With r2SCAN, we obtain for trisilver tetroxide (No. 14) an imaginary dielectric function ε2 (interband only) at 3 eV of 13 and an imaginary dielectric function ε2 (interband only) at 5 eV of 2.0. Calculations on Mg4MnB10 (P6/mmm) with r2SCAN yield a Mn-3d N(EF) per eV per Mn atom of 0.60 and a B-2p N(EF) per eV per B atom of 0.28. Calculations on CeCoCd (No. 63) with r2SCAN yield a Ce-5d N(EF) per eV per Ce atom of 0.39, a Ce-4f N(EF) per eV per Ce atom of 0.80, a Co-3d N(EF) per eV per Co atom of 0.26 and a Cd-4d N(EF) per eV per Cd atom of 0.004. Calculations on Mn5Cr3Co4Ge4 (No. 215) with LDA (VWN) (remark: doubtful) yield an electronic DOS in a window of about ±0.4 eV centered on the Fermi energy of 0.561 states/eV per atom, a spin polarisation of the electronic states near the Fermi level of 40.83 % and a maximum site-projected spin moment of 2.459 Bohr magnetons. Calculations on CaHfO3/Y0.5Bi0.5ScO3 on Y0.5Bi0.5ScO3(001) with a dielectric-dependent hybrid + SOC yield a valence band offset Ev(first layer) − Ev(second layer) of -1.37 eV, a calculated energy gap of the first layer of 6.70 eV and a calculated energy gap of the second layer of 4.20 eV. Calculations on Rb2Pt(CN)4 (Imma) with r2SCAN yield a shear modulus μ of 6.0 GPa, a Young's modulus E of 16.3 GPa, a Poisson's coefficient ν of 0.35, a volumetric mass density of 3.36 g/cm^3, a hydrostatic bulk modulus of 15.8 GPa and a universal anisotropy of 3.1. Calculations on Cu3AlP2 (No. 156) with r2SCAN+rVV10 yield a net magnetization of 0.00 Bohr magnetons per atom. Calculations on pentlandite-type Co9Se8 with r2SCAN yield a bulk modulus B of 51 GPa. In the lab, NiB (Cmcm) shows a volume of 8.02 Å³/atom (diffraction). With LDA, we obtain for nickel monoboride (No. 12) a cell volume per atom of 8.4 Å^3/atom. Calculations on the (10-14) surface of Cs3(CO3)Cl (R-3c) with band alignment in G0W0 (on r2SCAN's bands) yield a surface IP (G0W0) of 5.95 eV and a surface one-shot GW electron affinity at the most stable facet of -0.47 eV. With r2SCAN+U+rVV10, we obtain for RbNiCoCl6 (No. 149) a local magnetic moment on Ni of 1.67 Bohr magnetons and a local magnetic moment on Cl of 0.04 Bohr magnetons. With r2SCAN+U, we obtain for Ra2CuGe2O7 (No. 113) an electron occupation of the 3d subshell per copper atom of 9.2, a band center ε_3d − E_VBM of occupied Cu states of -2.84 eV, an electron occupation of the 4s subshell per germanium atom of 0.5, a band center ε_4s − E_VBM of occupied Ge states of -6.71 eV, an electron occupation of the 4p subshell per germanium atom of 1.0 and a band center ε_4p − E_VBM of occupied Ge states of -3.65 eV.